formula, space group, system, method, remark, result, measured
alpha-PbO, P4/nmm, "La_Pb defect, in the growth regime where the defect forms most readily", r2SCAN+rVV10 with HSE06 band edges, further charges may be stable, formation energy with Fermi level at valence band top (charge 0) 2.06 eV, -
CaTiC, P4/nmm, -, r2SCAN, -, volume 20.5 Å³/atom, -
AgCuAl₂Se₄, I4̄2m, -, r2SCAN, -, volume 23.0 Å³/atom, -
Sr₂CaMoO₆(100) surface, Pmmn, "top layer O, then O, from the bulk band edges", r2SCAN, -, surface electron affinity 3.69 eV, -
non-crystalline Ge₅₀Si₁₄Se₂₁Te₁₅, -, -, r2SCAN+rVV10, a learned potential made the glass; this method failed its lab check; its conductivities tend to be low, Allen-Feldman thermal conductivity (600 K) 0.209 W/(m K), -
ordered Mg₀.₈₇₅Cd₀.₀₆₂₅Zn₀.₀₆₂₅O, Pmmm, -, r2SCAN, -, energy of formation -2.75 eV/atom, -
Ca₃AgO, Pm3̄m, -, r2SCAN, -, elastic constant (C11) 79.6 GPa; elastic constant (C12) 39.1 GPa; elastic constant (C44) 35.8 GPa, -
Pd₃PtI₄Br₄, P2₁, -, r2SCAN, -, density 5.77 g/cm³; energy above competing phases 20 meV/atom; cohesive energy 2.69 eV/atom, -
CuPt-ordered InAs₀.₅P₀.₅, -, n-type conduction, HSE06 + spin-orbit coupling, -, Seebeck coefficient at 900 K (doping 1e+18 per cm³) -285 μV/K; Seebeck coefficient at 900 K (doping 1e+19 per cm³) -126 μV/K, -
C15H14O5, P21, -, r2SCAN+rVV10, -, nearest neighbours (C–H) 1.08 Å; nearest neighbours (C–O) 1.21 Å; nearest neighbours (C–C) 1.34 Å, -
SrCoCuGe₂, I4̄m2, -, r2SCAN, -, bulk modulus 78 GPa, -
CsIn₂TiI₆, Cm, -, r2SCAN+U+rVV10, -, nearest neighbours (Ti–I) 2.69 Å; nearest neighbours (In–In) 3.24 Å; nearest neighbours (Cs–I) 3.94 Å, -
CaGeS₂, Pmc2₁, 300 K, r2SCAN, -, median speed (heat carriers along the best direction) 2.2 km/s; median lifetime (heat carriers along the best direction) 3.5 ps, -
LaNi₂GeAs, P4/nmm, -, r2SCAN, -, electron phonon coupling lambda 0.44; three lowest branches share of lambda 38 %; superconducting temperature 0.47 K; superconducting temperature anisotropic 1.1 K; superconducting temperature by McMillan's formula 0.55 K; superconducting temperature by Allen and Dynes formula 0.56 K, -
ordered Ga₀.₇₅Al₀.₂₅N, P4̄3m, "Si_Ga defect, in the growth regime where the defect forms most readily", r2SCAN with HSE06 band edges, -, formation energy with Fermi level at valence band top (charge +1) -2.38 eV; formation energy with Fermi level at valence band top (charge 0) 1.21 eV, -
RhPdZnAl, P4mm, [110] axis strained uniaxially by -1.5%, r2SCAN, -, "density of states within about 0.2 eV of the Fermi level 0.328 states/eV per atom; mean Fermi velocity 5.898 10⁵ m/s; energy relative to the unstrained cell 2.132 meV/atom; uniaxial stress, positive in tension -2.631 GPa", -
La₈RuAu₂, C2/m, -, r2SCAN, -, elastic constant (C11) 40.6 GPa; elastic constant (C12) 40.9 GPa; elastic constant (C13) 23.8 GPa; elastic constant (C22) 60.2 GPa; elastic constant (C23) 37.9 GPa; elastic constant (C33) 40.9 GPa, -
Fr2RbYF6, Fm-3m, -, r2SCAN, -, mean Bader charge (Fr) 0.94 e; mean Bader charge (Rb) 0.90 e; mean Bader charge (Y) 2.35 e; mean Bader charge (F) -0.85 e, -
ZnGaSnSb₃, Imm2, -, r2SCAN+rVV10, -, highest mode slope 6.2 cm-1/GPa; highest mode Gruneisen parameter 1.47; least Gruneisen parameter of modes from 50 cm-1 -1.2; bulk modulus 51 GPa, -
Hg6Si2O7, C2/m, -, r2SCAN, -, electron Frohlich coupling 1.60; electron polaron binding 58 meV; electron polaron mass 0.71 m_e; hole Frohlich coupling 2.15; hole polaron binding 83 meV; hole polaron mass 1.6 m_e, -
CaPdPtIn₅, Imm2, -, r2SCAN, -, elastic constant (C11) 92.1 GPa; elastic constant (C12) 59.4 GPa; elastic constant (C13) 43.8 GPa; elastic constant (C22) 123 GPa; elastic constant (C23) 66.5 GPa; elastic constant (C33) 105 GPa, -
Mg(ClO4)2·2H2O, C2/m, -, r2SCAN+rVV10, -, mean Bader basin volume (Mg) 4.6 Å³; mean Bader basin volume (H) 2.2 Å³; mean Bader basin volume (Cl) 5.2 Å³; mean Bader basin volume (O) 15.7 Å³, -
C14 NbMn₂, -, -, "BEEF-vdW, with its ensemble's spread", -, energy of formation -0.15 eV/atom, "formation enthalpy = -45.2 kJ/mol (at 298 K, by drop calorimetry)"
Y₂MgGa₉, P4/mmm, -, r2SCAN, -, interband ε2 (3 eV) 13; interband ε2 (5 eV) 5.3, -
NbSbO₅(110) surface, C2/c, -, r2SCAN, -, surface ionization energy 9.31 eV, -
non-crystalline 43.9Ta₂O₅–56.1MgO (mol%), -, -, r2SCAN+rVV10, a learned potential made the glass, density 6.87 g/cm³, -
BaLaRh4, F-43m, -, r2SCAN, -, interband ε2 (0.5 eV) 52; interband ε2 (0.75 eV) 62; interband ε2 (1 eV) 51; interband ε2 (1.25 eV) 30; interband ε2 (1.5 eV) 32; interband ε2 (2 eV) 18, -
PrAgGa₂Al, I4̄m2, -, PET-OMat-S (machine-learned potential), -, shear modulus (Hill average) 43.53 GPa; Young's modulus (Hill average) 109.5 GPa; elastic constant C11 123.8 GPa; elastic constant C12 38.57 GPa; elastic constant C13 55.60 GPa; elastic constant C33 135.6 GPa, -
Ni₂CoSi, P2₁/m, -, r2SCAN, -, plasma frequency 4.64 eV; rms Fermi velocity 3.38 ×10⁵ m/s; resistivity times mean free path 9.94 ×10⁻¹⁶ Ω m²; lowest plasma frequency 4.21 eV; highest plasma frequency 5.34 eV; resistivity times mean free path along best axis 7.91 ×10⁻¹⁶ Ω m², -
C₂₄H₄₀CoN₂Si₂, P1̄, -, HSE06, -, theoretical band gap 2.30 eV, -
La4RhPTe2, P2/m, -, r2SCAN+rVV10, -, states at the Fermi level per eV per atom of its element (La 5d) 1.18; states at the Fermi level per eV per atom of its element (La 4f) 0.10; states at the Fermi level per eV per atom of its element (Rh 4d) 0.34; states at the Fermi level per eV per atom of its element (P 3p) 0.12; states at the Fermi level per eV per atom of its element (Te 5s) 0.009; states at the Fermi level per eV per atom of its element (Te 5p) 0.073, -
ScCrCl₆, C2, -, r2SCAN+U+rVV10, -, exfoliation energy 11.8 meV/Å²; exfoliation energy 48 meV/atom; layer ionisation energy 8.03 eV; layer electron affinity 5.01 eV; layer net moment 3 μB per formula unit, -